The electron affinity of the Co atom is 0.66 eV. Ni has an electron affinity of 1.16 eV. Cu has an electron affinity of 1.24 eV. Zn has no positive electron affinity: its atomic anion is unbound. Tables give the electron affinity of Ga as 0.30 eV. In the gas phase, Ge has an electron affinity of 1.23 eV as a free atom.